Calculated properties

We ran r2SCAN+U on MnP2O6 (C2/c) and found that its theoretical Eg is 4.4 eV.
When trigonal La₂STeH₂ (P3̄m1) is calculated with GGA-PBEsol, the total (electronic + ionic) dielectric constant is 15.
When orthorhombic aluminium (Cmcm) is calculated with HSE, the N(E) within ~0.4 eV of EF is 0.336 states/eV per atom.
When orthorhombic BeGePAs (I2₁2₁2₁) is calculated with PET-OMat-S (machine-learned potential), the E_form is -0.2 eV atom⁻¹.
We ran r2SCAN+U on monoclinic CuMnTeO₆ (Pc) and found that its spontaneous magnetization is 0.25 T.
We ran HSE on a Be atom occupying a Ga lattice site next to a Ca atom occupying a Ga lattice site in gallium mononitride (remark: the host may rearrange around Be_Ga–Ca_Ga(+1)) and found that its μ_spin(q = +1) is 1 μ_B.
When cubic manganese mononitride (F4̄3m) is calculated with r²SCAN, the ε1 at 633 nm is 1.0 and the optical dielectric constant (imaginary part, 633 nm) is 14.
We ran r²SCAN on trigonal Mg₂CdO₃ (P3̄m1) (external pressure of 2 GPa) and found that its lowest Γ-point phonon frequency excluding acoustic modes (imaginary reported as negative) is 136.3 1/cm, its mean κ_lat (T = 300 K) is 11.83 W/(m·K), its lattice thermal conductivity perpendicular to the c axis at 300 K is 13.01 W/(m·K) and its mean κ_lat of the monoisotopic crystal at T = 300 K is 12.26 W/(m·K).
We ran r²SCAN on orthorhombic barium titanium trisulfide (Cmc2₁) and found that its average volume per atom is 23 A^3/atom. In the lab, BaTiS3 (P63/mmc) shows a volume of 22.92 Å³/atom (diffraction).
When tetragonal Ba₄Bi₂N (I4/mmm) is calculated with r2SCAN+rVV10, the density of states at the Fermi level with spin-orbit coupling is 0.38 per eV per atom.
When wurtzite indium monoarsenide is calculated with r2SCAN + SOC (remark: The undoped crystal's own electrons and holes change the coefficient by 10 μV/K or more up to 10¹⁸ per cm³ at 300 K, up to 10¹⁹ at 600 K and up to 10¹⁹ at 900 K, and the second set's often at heavier doping and lower temperature too. Those values, of which some even have their sign reversed, hang on the gap, and on giving electrons and holes the same relaxation time. r2SCAN usually makes a gap too narrow. HSE06 gives these bands a gap of 0.36 eV), the ni(300 K) is 7.4e+16 cm⁻³, the ni(600 K) is 7.5e+17 cm⁻³ and the ni(900 K) is 2.4e+18 cm⁻³.
When orthorhombic NiCuAl (Pnma) is calculated with r²SCAN, the Ni–Al nearest-neighbor distance is 2.46 Å and the NN Cu–Cu separation is 2.47 Å.
We ran r²SCAN on orthorhombic BaRuAl₄ (Pmma) and found that its average Bader volume per Ba atom is 28.9 Å3, its average Bader volume per Ru atom is 39.2 Å3 and its average Bader volume per Al atom is 15.7 Å3.
When monoclinic Ca₂MnIr₂ (C2/c) is calculated with r²SCAN, the density of states at the Fermi level with spin-orbit coupling is 0.66 per eV per atom and the E_coh (SOC) is 4.46 eV atom⁻¹.
We ran r²SCAN on tetragonal Ca₃LaCo₈P₈ (P4/mmm) and found that its P 3p orbital occupancy per atom is 3.9 and its centre of gravity of the occupied P 3p states with respect to the Fermi energy is -4.73 eV.
When tetragonal CaHo₂ZrN₄ (I4̄m2) is calculated with r²SCAN, the crystal density is 7.83 g/cm3, the decomposition energy (negative if stable) is 87 meV/atom and the density of states at the Fermi level is 0.02 per eV per atom.
When a cubic magnesium telluride(211) slab (F4̄3m) is calculated with r2SCAN+rVV10, the surface energy is 0.6 J/m^2.
When tetragonal FePt₆Ag (P4/mmm) is calculated with r²SCAN (remark: metallic, and in good metals electrons carry most of the heat), the Pugh's ductility index (B/G) is 3.21, the P-wave velocity VP is 4.24 km/s, the transverse acoustic velocity is 1.99 km/s, the average sound velocity is 2.24 km/s, the characteristic Debye temperature Θ is 269 K and the minimum lattice thermal conductivity κ_min is 0.75 W/(m·K).
We ran DFT-LDA on rutile germanium oxide (P4₂/mnm) (under uniaxial strain of +1% in the [110] direction) and found that its lowest Γ-point phonon frequency excluding acoustic modes (imaginary reported as negative) is 153.4 1/cm, its orientationally averaged electronic relative permittivity εr,∞ is 4.337 and its static refractive index n(0) averaged over directions is 2.083. Measurements on unstrained GeO2 (P42/mnm) find an electronic permittivity of 4.1 (in the basal plane). Measurements on unstrained GeO2 (tetragonal, rutile, P42/mnm) find a refractive index of 2.05.
We ran r²SCAN on cubic LaCu₄Ga (F4̄3m) and found that its average volume per atom is 16 A^3/atom.
When a monoclinic stannic selenite(001) slab (P2₁/c) (SeO termination above O and O, from the bulk band edges) is calculated with r²SCAN, the surface ionisation energy is 7.4 eV.
When monoclinic Na₂CrSe₃ (C2/m) is calculated with r²SCAN, the Cr–Se nearest-neighbor distance is 2.53 Å and the Na–Se nearest-neighbor distance is 2.81 Å.
We ran r²SCAN on hexagonal MnAl₂Si (P6₃/mmc) and found that its shear modulus G is 86 GPa and its Young's modulus E is 211 GPa.
When interstitial O in BaZnO2 (P3121) (in the growth that favours it most) is calculated with r2SCAN with HSE06 band edges, the E_f(q = +2, EF = E_VBM) is 1.91 eV, the E_f(q = +1, EF = E_VBM) is 1.67 eV, the E_f(q = 0, EF = E_VBM) is 1.61 eV, the E_f(q = -1, EF = E_VBM) is 3.09 eV and the E_f(q = -2, EF = E_VBM) is 4.92 eV.